Computed values

Within DFT-r2SCAN, CaZn17Al (R3m) is found to have a mean Bader effective charge QB of Ca of 1.32 e, a mean Bader effective charge QB of Zn of -0.11 e and a mean Bader effective charge QB of Al of 0.54 e.
Within DFT-HSE06, Ca2FeO3Br (P4/nmm) is found to have a largest magnitude of the magnetisation integrated over one Fe-centred atomic sphere of 3.81 μ_B and a largest magnitude of the magnetisation integrated over one O-centred atomic sphere of 0.18 μ_B.
An excess electron self-trapped as a small polaron in BaThBr6 (Pmma) was studied in r²SCAN+rVV10, where its trapping energy equals 0.41 eV, its depth of the level below the bottom of the conduction band equals 0.96 eV, its strain energy of the distorted lattice equals 0.55 eV and its hopping barrier equals 0.03 eV.
Fm-3m BaO(100) on F-43m GaAs(100), fit 2 was studied in r²SCAN+rVV10 with HSE06 band edges, where its valence band lineup (film measured from the substrate) equals -2.19 eV and its conduction band lineup (film measured from the substrate) equals -0.270 eV.
Within PBEsol ΔSCF, scaled to measurement, LaLuO3 (Pnma) (site: Lu) is found to have a position of the lowest-energy 4f-5d absorption band of trivalent cerium of 2.60 eV.
Within DFT-r2SCAN, NiCu7Zn4 (P-1) is found to have a PDOS(EF) of nickel 3d orbitals per eV per atom of Ni of 0.71, a PDOS(EF) of copper 3d orbitals per eV per atom of Cu of 0.096 and a PDOS(EF) of zinc 3d orbitals per eV per atom of Zn of 0.009.
Within PBEsol+DMFT, VSn2S5Se (P3m1) is found to have a largest screened d-shell local moment in the paramagnetic phase of 1.020 μ_B, a maximum equal-time d-shell moment of 1.976 μ_B and a mass enhancement m*/m of 1.952.
Within DFT-PBEsol, NaLiCuPS4 (I-4) (+0.8% biaxial strain in the (001) plane) is found to have an average volume per atom of 19.2 Å³ per atom.
Within GW (G0W0@r²SCAN), HIrS2 (Pmn21) is found to have a photon energy at which the absorption coefficient reaches 10 μm⁻¹ of 2.018 eV, a real refractive index (193 nm) of 2.051 and an extinction coefficient κ (λ = 193 nm) of 1.239.
Ag2SnAsSe4 (P1) was studied in DFT-r2SCAN, where its density of states at the Fermi level with spin-orbit coupling equals 0.46 per eV per atom.
Within DFT-r2SCAN, BaIrInSn (R3m) is found to have a PDOS(EF) of barium 5d orbitals per eV per atom of Ba of 0.51, a PDOS(EF) of iridium 5d orbitals per eV per atom of Ir of 0.64, a PDOS(EF) of indium 5s orbitals per eV per atom of In of 0.036, a PDOS(EF) of indium 5p orbitals per eV per atom of In of 0.46, a PDOS(EF) of tin 5s orbitals per eV per atom of Sn of 0.044 and a PDOS(EF) of tin 5p orbitals per eV per atom of Sn of 0.45.
C2H8N2 (P21/c) (at 3 GPa) was studied in DSH, where its calculated bandgap energy equals 8.20 eV.
α-SnS (Pnma) (at a pressure of 2 GPa) was studied in DFT-HSE06, where its calculated bandgap energy equals 1.05 eV. As measured, SnS (alpha-SnS, orthorhombic Pnma) at ambient pressure has a band gap of 1.05 eV.
Magnéli phase V8O15 was studied in r²SCAN+U, where its compression modulus equals 208 GPa.
Within DFT-r2SCAN, Sr3AuZn3 (C2/m) is found to have a density of states at the Fermi energy of 0.69 per eV per atom.
Nb5Si2Sb (I4/mcm) was studied in DFT-r2SCAN, where its ε2 at 3 eV excluding the intraband (Drude) term equals 13 and its ε2 at 5 eV excluding the intraband (Drude) term equals 12.
Within r²SCAN + spin-orbit coupling, electron transport in K2TiO3 (Cmcm) is found to have a 300 K Seebeck coefficient when doped to 1e+18 carriers per cubic centimeter of -611 μV K⁻¹, a 300 K Seebeck coefficient when doped to 1e+19 carriers per cubic centimeter of -414 μV K⁻¹, a 300 K Seebeck coefficient when doped to 1e+20 carriers per cubic centimeter of -226 μV K⁻¹ and a 300 K Seebeck coefficient when doped to 1e+21 carriers per cubic centimeter of -91 μV K⁻¹.
Within PET-OMAD-S (machine-learned potential), Ge2CuS3 (P-3m1) is found to have a C44 of 21.61 GPa, a Poisson's ratio νH in the Hill approximation of 0.375, a longitudinal acoustic velocity (polycrystalline average) of 4.862 km s⁻¹, a polycrystalline transverse sound velocity of 2.173 km s⁻¹ and a Debye temperature derived from elastic moduli of 285.2 K.
Li3MnRhO6 (C2) was studied in r²SCAN + spin-orbit coupling, where its orbital magnetic moment of manganese with spins along the b axis equals -0.022 μ_B, its orbital magnetic moment of rhodium with spins along the b axis equals 0.127 μ_B and its local orbital moment on Rh with [1 0 0.82] as the spin quantisation axis equals 0.074 μ_B.
Bi6WO12 (R-3) was studied in DFT-r2SCAN, where its compression modulus equals 67 GPa.
the Cu(111) (Fm-3m)/HfO2(10-1) (P21/c) interface was studied in r²SCAN+rVV10 with HSE06 band edges (remark: this method failed a lab check: a barrier's change between two metals on one substrate), where its ΦBn equals 2.15 eV and its ΦBp equals 3.52 eV.
CuAgIn2Te4 (Pm) ((1,1) superlattice) was studied in r²SCAN+rVV10, where its formation energy equals -0.27 eV/atom.
Within DFT-r2SCAN, K2Na2IO6 (C2/m) is found to have a saturation magnetisation μ_0M_s of 0.067 T.
Within DFT-r2SCAN, K3Ca(PO4)2 (C2/m) is found to have a magnetic moment of 0.07 μB per atom.